Computed values

crystal	symmetry	system	theory	result	lab value
calcite-type ScBO3	R-3c	on the lattice of InBO3	PBE0	calculated VBM–CBM gap 6.8 eV	-
Fe6NiInH2	Fm-3m	-	r2SCAN	net magnetic moment μ 1.6 μ_B/atom	-
H2SO4	C2/c	-	r2SCAN+rVV10	density ρ 2.24 g/cm^3; energy relative to competing phases -31 meV atom⁻¹; cohesion energy 3.97 eV per atom	-
PdIn2Se4	C2/m	-	r2SCAN+rVV10	density ρ 5.96 g/cm^3; energy relative to competing phases 75 meV atom⁻¹; cohesion energy 3.45 eV per atom	-
Ag2HgO2	P4_32_12	-	PBE	atomic volume 17 Å3/atom	volume 16.05 Å³/atom (diffraction)
KI3	I-4m2	-	PBE	heat of formation -0.8 eV per atom	KI3 (phase not stated): formation enthalpy -320.5 kJ/mol, or -0.8304 eV/atom (298 K)
KCu2IBr2	P-4m2	-	r2SCAN	density ρ 4.60 g/cm^3; cohesion energy 2.91 eV per atom	-
PbTa2S3	P-3m1	-	r2SCAN+rVV10	net magnetic moment μ 0.0 μ_B/atom	-
Ca2Cu2ZnGe3	Amm2	-	r2SCAN	heat of formation -0.5 eV per atom	-
shandite-type Ni3Sn2S2	R-3m	+2.4% uniaxial strain along [0001]	LDA	atomic volume 15 Å3/atom	unstrained Ni3Sn2S2 (R-3m): volume 16.19 Å³/atom (diffraction)
Co7O12	R3	-	r2SCAN+rVV10	density ρ 6.13 g/cm^3; energy relative to competing phases 70 meV atom⁻¹; cohesion energy 4.86 eV per atom	-
SmRhSi3	I4mm	-	PBEsol, quasi-harmonic to first order	mean linear CTE (300–1000 K, PBEsol) 9.7 ×10⁻⁶ K⁻¹; average linear thermal expansion coefficient at 300 K (PBEsol) 9.0 ×10⁻⁶ K⁻¹; PBEsol Grüneisen parameter γ at 300 K 1.59; PBEsol thermal pressure coefficient at 300 K 3.49 MPa/K	-